{"formula": "AuHf2", "sg": "I4/mmm", "xc": "PBEsol + SOC", "a-axis resistivity at room temperature [μΩ·cm]": 31, "c-axis resistivity at room temperature [μΩ·cm]": 33}
{"formula": "Ni3Sn-type Ni3Zr", "xc": "r²SCAN", "a-axis resistivity at room temperature [μΩ·cm]": 26, "c-axis resistivity at room temperature [μΩ·cm]": 16}
{"formula": "Sc3Sb2Te", "sg": "P6_3/mmc", "xc": "PBEsol + SOC", "a-axis resistivity at room temperature [μΩ·cm]": 19, "c-axis resistivity at room temperature [μΩ·cm]": 120}
{"formula": "NiZr2As2", "sg": "P6_3/mmc", "xc": "r²SCAN", "a-axis resistivity at room temperature [μΩ·cm]": 40, "c-axis resistivity at room temperature [μΩ·cm]": 44}
{"formula": "ZnRhY", "sg": "Pnma", "xc": "r²SCAN", "a-axis resistivity at room temperature [μΩ·cm]": 28, "ρ (I ∥ b) at room temperature [μΩ·cm]": 22, "c-axis resistivity at room temperature [μΩ·cm]": 52}
{"formula": "CuPt2Sr2", "sg": "Immm", "xc": "r²SCAN", "a-axis resistivity at room temperature [μΩ·cm]": 14, "ρ (I ∥ b) at room temperature [μΩ·cm]": 8.6, "c-axis resistivity at room temperature [μΩ·cm]": 22}
{"formula": "PtMn3", "sg": "P-4m2", "xc": "GGA-PBEsol", "a-axis resistivity at room temperature [μΩ·cm]": 84, "c-axis resistivity at room temperature [μΩ·cm]": 98, "observed": "PtMn3 (cubic L1_2, Pm-3m): resistivity 65 μΩ cm (single crystal, 300 K, electrical transport)"}
{"formula": "MnPd2Pt5", "sg": "I4/mmm", "xc": "GGA-PBEsol", "a-axis resistivity at room temperature [μΩ·cm]": 9.2, "c-axis resistivity at room temperature [μΩ·cm]": 15}
{"formula": "ScTeS", "sg": "Cmcm", "xc": "r²SCAN", "a-axis resistivity at room temperature [μΩ·cm]": 190, "ρ (I ∥ b) at room temperature [μΩ·cm]": 160, "c-axis resistivity at room temperature [μΩ·cm]": 14}
{"formula": "Rh3VTi4", "sg": "I4/mmm", "xc": "r²SCAN", "a-axis resistivity at room temperature [μΩ·cm]": 25, "c-axis resistivity at room temperature [μΩ·cm]": 50}
{"formula": "Sc8Te", "sg": "P-62m", "xc": "PBEsol + SOC", "a-axis resistivity at room temperature [μΩ·cm]": 240, "c-axis resistivity at room temperature [μΩ·cm]": 45}
{"formula": "Fe4ErB", "sg": "P6/mmm", "xc": "GGA-PBEsol", "a-axis resistivity at room temperature [μΩ·cm]": 35, "c-axis resistivity at room temperature [μΩ·cm]": 26}